{"formula": "BaSr", "sg": "Pm-3m", "xc": "LDA", "near-Fermi-level density of states (DOS, window half-width ≈ 0.2 eV) [states/eV per atom]": 1.213, "average Fermi velocity [10⁵ m/s]": 3.263}
{"formula": "Bi5S7", "sg": "C2/m", "xc": "r2SCAN+rVV10", "mass density [g/cc]": 6.84, "E_compound − E_competing phases [meV per atom]": 69, "cohesive energy E_c [eV atom⁻¹]": 3.23, "D(E_F) [per eV per atom]": 0.31}
{"formula": "SrRh2B2N", "sg": "I4/mmm", "case": "at 10 GPa", "xc": "HSEsol", "average volume per atom [Å3/atom]": 12}
{"formula": "SrYAuSe3", "sg": "P2_1/m", "xc": "r2SCAN + spin-orbit coupling", "remark": "The undoped crystal's own electrons and holes change the coefficient by 10 μV/K or more up to 10¹⁹ per cm³ at 600 K and up to 10¹⁹ at 900 K, and the second set's often at heavier doping and lower temperature too. Those values, of which some even have their sign reversed, hang on the gap, and on giving electrons and holes the same relaxation time. r2SCAN usually makes a gap too narrow. HSE06 gives these bands a gap of 0.91 eV", "intrinsic carrier density at 300 K [per cm³]": 5.9e+15, "intrinsic carrier density at 600 K [per cm³]": 1e+18, "intrinsic carrier density at 900 K [per cm³]": 7.4e+18}
{"formula": "dibarium pyrophosphate", "sg": "P1", "measured": "Ba2P2O7 (phase not stated): density = 3.9 g/cm³ (listed as specific gravity)", "xc": "r2SCAN", "modulus of elasticity in shear [GPa]": 27.9, "elastic modulus [GPa]": 72.6, "Poisson's ratio": 0.30, "mass density [g/cc]": 4.44, "inverse volume compressibility [GPa]": 57.6, "universal anisotropy": 1.3}
{"formula": "manganese(IV) fluoride", "sg": "P2_1/c", "xc": "r2SCAN+U+rVV10", "magnetic moment per atom [μ_B/atom]": 0.0}
{"formula": "tin hexaselenohypodiphosphate", "sg": "P2_1/c", "measured": "a = 6.81, b = 7.679, c = 11.706 Å (diffraction structure determination, on the paper's own axes)", "xc": "B3LYP", "remark": "it relaxed far from the starting structure", "lattice constant a [angstrom]": 7.080, "b-axis length [angstrom]": 8.421, "length of lattice vector c [angstrom]": 12.487, "beta [degrees]": 124.13}
{"formula": "tetragonal FeNi(101) on a hexagonal Mg(10-10) substrate, coincidence cell 3", "xc": "r2SCAN+rVV10", "work of separation per unit area [J/m²]": 2.49, "shortest nearest-neighbour distance across the interface [angstrom]": 2.41, "interfacial contact potential [eV]": 1.16}